Calculated properties

| crystal | space group | expt. | method | result |
|---|---|---|---|---|
| AgRuSb6 | C2/m | - | r²SCAN+rVV10 | E_hull 73 meV atom⁻¹; E_coh 3.37 eV/atom; DOS at the Fermi level 0.44 per eV per atom; bare Sommerfeld coefficient 8.24 mJ/(mol K²); theoretical density 7.33 g/cc; DFT+SOC formation energy -0.037 eV/atom |
| Na6Au2O | Fm-3m | - | DFT (r2SCAN) | E_hull 64 meV atom⁻¹; E_coh 2.37 eV/atom; DOS at the Fermi level 0.24 per eV per atom; bare Sommerfeld coefficient 5.13 mJ/(mol K²); theoretical density 4.53 g/cc; DFT+SOC formation energy -0.557 eV/atom |
| BCaCuRh2 | P4/mmm | - | DFT (r2SCAN) | E_hull 100 meV atom⁻¹; E_coh 5.03 eV/atom; DOS at the Fermi level 0.17 per eV per atom; bare Sommerfeld coefficient 2.00 mJ/(mol K²); theoretical density 7.52 g/cc |
| Al8Rh4Zr3 | Fm-3m | - | DFT (r2SCAN) | E_hull 10 meV atom⁻¹; E_coh 5.42 eV/atom; DOS at the Fermi level 0.30 per eV per atom; bare Sommerfeld coefficient 10.5 mJ/(mol K²); theoretical density 6.32 g/cc |
| Ag3Ba2In4Mg | P-4m2 | - | DFT (r2SCAN) | E_hull 87 meV atom⁻¹; E_coh 2.76 eV/atom; DOS at the Fermi level 0.61 per eV per atom; bare Sommerfeld coefficient 14.4 mJ/(mol K²); theoretical density 6.53 g/cc |
| La5Co4 | C2/m | - | DFT (r2SCAN) | E_hull 121 meV atom⁻¹; E_coh 4.23 eV/atom; DOS at the Fermi level 0.75 per eV per atom; bare Sommerfeld coefficient 15.84 mJ/(mol K²); theoretical density 6.73 g/cc |
| Ga3Ni2RuSc3 | P-62m | - | DFT (r2SCAN) | E_hull 27 meV atom⁻¹; E_coh 4.67 eV/atom; DOS at the Fermi level 0.58 per eV per atom; bare Sommerfeld coefficient 12.42 mJ/(mol K²); theoretical density 6.60 g/cc |
| AuLa2Sn3 | Fmmm | - | DFT (r2SCAN) | E_hull 64 meV atom⁻¹; E_coh 4.29 eV/atom; DOS at the Fermi level 0.39 per eV per atom; bare Sommerfeld coefficient 5.52 mJ/(mol K²); theoretical density 8.08 g/cc; DFT+SOC formation energy -0.785 eV/atom |
| Pd7GaGe2 | I4/mmm | - | DFT (r2SCAN) | E_hull 40 meV atom⁻¹; E_coh 4.42 eV/atom; DOS at the Fermi level 0.29 per eV per atom; bare Sommerfeld coefficient 6.9 mJ/(mol K²); theoretical density 10.18 g/cc |
| AuBaSi3Y | Fmmm | - | DFT (r2SCAN) | E_hull 101 meV atom⁻¹; E_coh 4.58 eV/atom; DOS at the Fermi level 0.41 per eV per atom; bare Sommerfeld coefficient 5.76 mJ/(mol K²); theoretical density 6.11 g/cc; DFT+SOC formation energy -0.666 eV/atom |
| InMg8Rh2 | C2/m | - | DFT (r2SCAN) | E_hull 89 meV atom⁻¹; E_coh 2.67 eV/atom; DOS at the Fermi level 0.30 per eV per atom; bare Sommerfeld coefficient 7.8 mJ/(mol K²); theoretical density 3.76 g/cc |
| BaIr2SnSb | P21/m | - | DFT (r2SCAN) | E_hull 76 meV atom⁻¹; E_coh 4.94 eV/atom; DOS at the Fermi level 0.70 per eV per atom; bare Sommerfeld coefficient 8.25 mJ/(mol K²); theoretical density 10.86 g/cc; DFT+SOC formation energy -0.507 eV/atom |
| Al4Ba2In3Sn | P-4m2 | - | DFT (r2SCAN) | E_hull 42 meV atom⁻¹; E_coh 3.26 eV/atom; DOS at the Fermi level 0.23 per eV per atom; bare Sommerfeld coefficient 5.4 mJ/(mol K²); theoretical density 5.22 g/cc; DFT+SOC formation energy -0.370 eV/atom |
| NbCoGe | Pnma | - | DFT (r2SCAN) | E_hull 93 meV atom⁻¹; E_coh 5.43 eV/atom; DOS at the Fermi level 0.32 per eV per atom; bare Sommerfeld coefficient 2.28 mJ/(mol K²); theoretical density 8.89 g/cc |
| CuPZr2 | P2_1/m | - | DFT (r2SCAN) | E_hull 0.0 meV atom⁻¹; E_coh 5.61 eV/atom; DOS at the Fermi level 0.65 per eV per atom; bare Sommerfeld coefficient 6.08 mJ/(mol K²); theoretical density 6.73 g/cc |
| AlIn2Pd8 | Immm | - | DFT (r2SCAN) | E_hull 79 meV atom⁻¹; E_coh 4.26 eV/atom; DOS at the Fermi level 0.29 per eV per atom; bare Sommerfeld coefficient 7.6 mJ/(mol K²); theoretical density 10.38 g/cc |
| PdRh2Ti3 | P4/mmm | - | DFT (r2SCAN) | E_hull 24 meV atom⁻¹; E_coh 5.55 eV/atom; DOS at the Fermi level 0.80 per eV per atom; bare Sommerfeld coefficient 11.34 mJ/(mol K²); theoretical density 8.37 g/cc |
| Si4Zr5 | P6_3/mcm | Si4Zr5 (P41212): density = 5.682 g/cm³ (X-ray) | DFT (r2SCAN) | E_hull 94 meV atom⁻¹; E_coh 6.09 eV/atom; DOS at the Fermi level 0.42 per eV per atom; bare Sommerfeld coefficient 8.91 mJ/(mol K²); theoretical density 5.71 g/cc |
| C14 CdCu2 | - | - | DFT (r2SCAN) | E_hull 10 meV atom⁻¹; E_coh 2.95 eV/atom; DOS at the Fermi level 0.33 per eV per atom; bare Sommerfeld coefficient 2.37 mJ/(mol K²); theoretical density 9.28 g/cc |
| cupric telluride (CuTe) | P-3m1 | CuTe (Pmmn): cohesive energy = 578 kJ/mol (heats of formation), formation enthalpy = -23.19 kJ/mol (powder, 298 K, high-speed emf); CuTe (vulcanite, Pmmn): density = 7.1 g/cm³ (calculated from unit cell, X-ray) | r²SCAN+rVV10 | E_hull 8 meV atom⁻¹; E_coh 3.38 eV/atom; DOS at the Fermi level 0.52 per eV per atom; bare Sommerfeld coefficient 2.48 mJ/(mol K²); theoretical density 6.76 g/cc; DFT+SOC formation energy -0.061 eV/atom |
| AlCu2Pt3 | Cmmm | - | DFT (r2SCAN) | E_hull 0.0 meV atom⁻¹; E_coh 5.31 eV/atom; DOS at the Fermi level 0.31 per eV per atom; bare Sommerfeld coefficient 4.38 mJ/(mol K²); theoretical density 14.98 g/cc; DFT+SOC formation energy -0.548 eV/atom |
| Ca2CoNi2 | Immm | - | DFT (r2SCAN) | E_hull 71 meV atom⁻¹; E_coh 3.66 eV/atom; DOS at the Fermi level 0.60 per eV per atom; bare Sommerfeld coefficient 7.10 mJ/(mol K²); theoretical density 4.65 g/cc |
| PTe2V2 | R-3m | - | r²SCAN+rVV10 | E_hull 102 meV atom⁻¹; E_coh 4.28 eV/atom; DOS at the Fermi level 0.40 per eV per atom; bare Sommerfeld coefficient 4.70 mJ/(mol K²); theoretical density 6.05 g/cc; DFT+SOC formation energy -0.597 eV/atom |
| Al3PdY4 | P4/mmm | - | DFT (r2SCAN) | E_hull 42 meV atom⁻¹; E_coh 4.47 eV/atom; DOS at the Fermi level 0.34 per eV per atom; bare Sommerfeld coefficient 6.40 mJ/(mol K²); theoretical density 4.92 g/cc |